Computed values

At the WC level, MgScNO (P4/mmm) (under 10 GPa) shows a volume of 10.1 Å³ per atom.
At the DFT-r2SCAN level, ZrNiAg₂ (Pmmm) shows a volume of 17.0 Å³ per atom.
According to DFT-r2SCAN, CaBi2Al2O7 (R32) has a volume of 15.6 Å³ per atom.
According to DFT (LDA), InAl₂CNO (R-3m) has a volume of 11.4 Å³ per atom.
At the r²SCAN+rVV10 level, KNaHfCl₆ (P-31c) shows a volume of 28.8 Å³ per atom.
According to r²SCAN+U, CsCuGaF₆ (Imma) has a volume of 15.1 Å³ per atom.
According to DFT-PBEsol, Mg₂Cd₂ZnTe₅ (Imm2) has a volume of 32.5 Å³ per atom.
According to PET-OMat-S (machine-learned potential), Y2Pt3RhAl2 (P3m1) has a volume of 18.8 Å³ per atom.
According to LAK, fcc Sn has a volume of 29.8 Å³ per atom. In the lab, Sn (I41/amd) shows a volume of 27.06 Å³/atom (298 K, diffraction).
At the r²SCAN+rVV10 level, GaHfSe3 (P63/mmc) shows a volume of 24.9 Å³ per atom.
According to DFT-r2SCAN, La2InGa2 (P4/mbm) has a volume of 26.5 Å³ per atom.
At the DFT-r2SCAN level, wurtzite BP (P6₃mc) (-2.4% uniaxial strain parallel to [0001]) shows a volume of 11.4 Å³ per atom. Measurements on unstrained BP (F-43m) find a volume of 11.68 Å³/atom (diffraction).
According to r²SCAN+SOC, Ta2MoIr (Fm-3m) has a volume of 16.2 Å³ per atom.
At the r²SCAN+rVV10 level, La₃SiI₃ (I4₁32) shows a volume of 36.0 Å³ per atom.
According to DFT-PBEsol, Co₇Al (Fm-3m) (-0.75% uniaxial strain parallel to [001]) has a volume of 10.6 Å³ per atom.
At the DFT-PBEsol level, Ag₂Ga₂SeSTe₂ (P1) shows a volume of 26.0 Å³ per atom.
At the DFT-r2SCAN level, InTi₄N₃ (P6₃/mmc) shows a volume of 11.8 Å³ per atom.
According to PET-MAD-S 1.6+D3(BJ) (machine-learned potential), TeAsBr (P3m1) has a volume of 28.9 Å³ per atom.
At the DFT-r2SCAN level, MgZr2 (R-3m) shows a volume of 23.5 Å³ per atom.
According to DFT-PBEsol, LaAuCdAs₂ (P3m1) has a volume of 23.4 Å³ per atom.
At the r²SCAN+rVV10 level, RuIrTeO₆ (P2₁/c) shows a volume of 11.3 Å³ per atom.
At the DFT-r2SCAN level, NaLaRu3OsAs4 (P2) shows a volume of 18.8 Å³ per atom.
At the r²SCAN+rVV10 level, Th₂AgZnSi₂ (P-6m2) shows a volume of 21.6 Å³ per atom.
At the r²SCAN+rVV10 level, Fr₂Hg₃Cl₈ (Cm) shows a volume of 31.6 Å³ per atom.